Calculated properties

[PET-OMAD-S (machine-learned potential)] Ti₂TaC₂N (No. 164): entropy at 298.15 K = 96.00 J/(mol K)
[GGA-PBEsol] B2 YAu: orientation-averaged linear thermal expansion coefficient αL(300 K) = 13.55 ppm/K, Grüneisen parameter at 300 K = 2.116, isobaric heat capacity Cp at T = 300 K = 51.14 J/(mol K), entropy at 298.15 K = 101.50 J/(mol K)
[harmonic phonons (r²SCAN+U, with PBEsol+U's Born charges)] Fe2OF3 (Amm2): ratio of upper to lower edge of the lowest phonon band gap (r2SCAN+U, 1 if no gap) = 1, vibrational zero-point energy at the r2SCAN+U level = 54.9 meV/atom, S_vib (298 K, r2SCAN+U) = 132.6 J/(mol K), r2SCAN+U harmonic constant-volume heat capacity at 298 K = 124.2 J/(mol K)
[GGA-PBEsol] K₂Li₂TeS (No. 74): mean high-frequency relative permittivity = 4.195, orientation-averaged linear thermal expansion coefficient αL(300 K) = 32.35 ppm/K, Grüneisen parameter at 300 K = 1.404, isobaric heat capacity Cp at T = 300 K = 144.12 J/(mol K), entropy at 298.15 K = 208.26 J/(mol K), orientationally averaged refractive index in the long-wavelength limit = 2.048
[PBEsol, harmonic] AcTe (No. 225): ω_upper/ω_lower for the first phonon band gap (PBEsol, 1 if none) = 1.49, ZPE (PBEsol) = 16.6 meV/atom, vibrational entropy at 298 K (PBEsol) = 98.4 J/(mol K)
[PBEsol, harmonic, at constant volume] LiNdPb6 (Fm-3m), element: Li: harmonic lattice specific heat at 298 K computed with the PBEsol functional = 196.8 J/(mol K)
[PBEsol, harmonic, at constant volume] WMo₇N₁₂ (No. 8): harmonic lattice specific heat at 298 K computed with the PBEsol functional = 324 J/(mol K)
[PBEsol, quasi-harmonic to first order, at constant pressure, with the electrons' part, if any] NaMg₄Tl₄Pb (No. 83): isobaric heat capacity Cp at 300 K (PBEsol) = 258 J/(mol K)
[PBEsol, harmonic, at constant volume] ZrGeSb (P4/nmm), element: Sb: harmonic lattice specific heat at 298 K computed with the PBEsol functional = 71.1 J/(mol K)
[a learned potential, harmonic, on a structure that the potential relaxed and DFT didn't] ZnBeGe₂N₄ (No. 7), element: Ge: MLIP ratio of the top to the bottom of the first phonon gap (1 if gapless) = 1.35, zero-point energy from a machine-learned potential = 90.3 meV/atom, MLIP vibrational entropy S_vib at 298 K = 105.6 J/(mol K), MLIP-predicted mean germanium phonon frequency = 293 1/cm, rms displacement of Ge along one axis at 298 K from a machine-learned potential = 0.051 Å
[PBEsol, quasi-harmonic to first order, at constant pressure] L12 TiAl₃ (No. 221): isobaric heat capacity Cp at 300 K (PBEsol) = 91.2 J/(mol K) [measured: TiAl3 (I4/mmm): heat capacity = 90.48 J/(mol K) (powder, 298.15 K, adiabatic calorimetry)]
[GGA-PBEsol] fcc Ca: orientation-averaged linear thermal expansion coefficient αL(300 K) = 20.28 ppm/K, Grüneisen parameter at 300 K = 1.066, isobaric heat capacity Cp at T = 300 K = 25.61 J/(mol K), entropy at 298.15 K = 42.18 J/(mol K) [measured: linear thermal expansion coefficient = 22 10⁻⁶/K (fcc, 298 K), Grüneisen parameter = 1.16 (from cV/beta extrapolated to 0 K), heat capacity = 25.9 J/(mol K) (298 K), standard entropy = 9.95 cal/(mol K) (fcc)]
[GGA-PBE] TaNb (Pm-3m): orientation-averaged linear thermal expansion coefficient αL(300 K) = 7.276 ppm/K, Grüneisen parameter at 300 K = 1.748, isobaric heat capacity Cp at T = 300 K = 50.70 J/(mol K), entropy at 298.15 K = 78.58 J/(mol K)
[DFT-LDA] rock-salt CsCl (Fm-3m): orientation-averaged linear thermal expansion coefficient αL(300 K) = 26.38 ppm/K, Grüneisen parameter at 300 K = 1.458, isobaric heat capacity Cp at T = 300 K = 50.74 J/(mol K), entropy at 298.15 K = 99.92 J/(mol K) [measured: CsCl (CsCl type, Pm-3m): standard entropy = 100 J/(mol K) (298 K); CsCl (Pm-3m): linear thermal expansion coefficient = 53 10⁻⁶/K, Grüneisen parameter = 1.97 (expansion), heat capacity = 52.5 J/(mol K) (298.15 K)]
[GGA-PBEsol] CsCl-type ScRh: isobaric heat capacity Cp at T = 300 K = 47.28 J/(mol K), entropy at 298.15 K = 62.50 J/(mol K)
[GGA-PBEsol] hexagonal HfB₂: frequency of the lowest Γ-point optical mode (negative values denote imaginary frequencies) = 452.0 1/cm, orientation-averaged linear thermal expansion coefficient αL(300 K) = 4.696 ppm/K, in-plane (⊥ c) coefficient of linear thermal expansion at 300 K = 3.964 ppm/K, CTE ∥ c at 300 K = 6.160 ppm/K, Grüneisen parameter at 300 K = 1.368, isobaric heat capacity Cp at T = 300 K = 48.30 J/(mol K) [measured: linear thermal expansion coefficient = 5.73 10⁻⁶/K (hexagonal, ceramic), linear thermal expansion coefficient = 6.39 10⁻⁶/K (polycrystal, in the basal plane, 298 to 1023 K, high-temperature X-ray diffraction), linear thermal expansion coefficient = 6.81 10⁻⁶/K (polycrystal, along c, 298 to 1023 K, high-temperature X-ray diffraction), heat capacity = 11.89 cal/(mol K) (293 K)]